First-principles data

* orthorhombic LaZnAl [#44]: r²SCAN d$_{NN}$(Zn–Al) 2.64 angstrom, d$_{NN}$(La–Al) 3.16 angstrom, d$_{NN}$(La–Zn) 3.18 angstrom
* cubic Li$_2$NiGe$_3$O$_8$ [#212]: HSE06 max. abs. magnetic moment per Ni atom (within atomic spheres) 1.70 Bohr magnetons
* P4/nmm Ba2OTe(001) on Fm-3m HoN(100), fit 2: r2SCAN+rVV10 with HSE06 band edges (remark: 4f levels left out) valence band offset E$_v$(Ba$_2$OTe) − E$_v$(HoN) -0.819 eV, conduction band offset E$_c$(Ba$_2$OTe) − E$_c$(HoN) 0.767 eV
* Zr2NiRh5 [Pbam]: r²SCAN density of states at the Fermi energy 0.80 per eV per atom
* hexagonal Ba$_5$Ru$_2$O$_9$Cl$_2$ [#194]: r²SCAN m$_e$* in the ab plane 2.5 m_0
* melilite-type Na$_2$ZnV$_2$O$_7$, (101) face, top layer O (out of 3 O), then Na, 2 O (out of 3 O) and V, from the bulk band edges: HSE06 surface ionization potential (IP) 8.64 eV
* rhombohedral PdSe [#166]: optPBE-vdW volume per atom 20.4 Å3/atom [expt.: PdSe (P42/mbc): volume = 19.50 Å³/atom (153 K, diffraction)]
* Co5Al4Si [P4/mmm], (001) surface, ending in half a plane of Si over Co: r²SCAN surface energy σ 2.56 J/m2
* tetragonal ZrTiGe$_2$Te$_2$ [#99]: r2SCAN+rVV10 vertical distance between the top and bottom atoms of a layer 6.83 angstrom, strain ε of the layer when freed from the bulk -0.6 %, center-to-center distance between adjacent layers in the bulk 9.59 angstrom, min. interlayer contact length 3.88 angstrom
* orthorhombic ordered Zr$_{0.5}$Ti$_{0.5}$Si [#25]: r²SCAN longest Ti–neighbour distance in the first coordination sphere 3.578 angstrom
* LaY3PSbBi2 [Pm]: HSE06 electronic density of states near the Fermi level (within about 0.4 eV) 0.115 states/eV per atom, La$_4$PSbBi$_2$–Y$_4$PSbBi$_2$ mixing energy (P2/m endmembers as reference) 5.697 meV per atom
* Y5Co2Si [I4/mcm]: r²SCAN principal EFG component V$_{zz}$ at the Co site 1.44 ×10²¹ V/m², η of the EFG at Co 0.42, modulus of the cobalt nuclear quadrupole coupling e²Qq/h 14.6 MHz, Co NQR frequency ν$_{NQR}$ (highest line) 3.08 MHz, principal EFG component V$_{zz}$ at the Si site 0.85 ×10²¹ V/m², η of the EFG at Si 0.09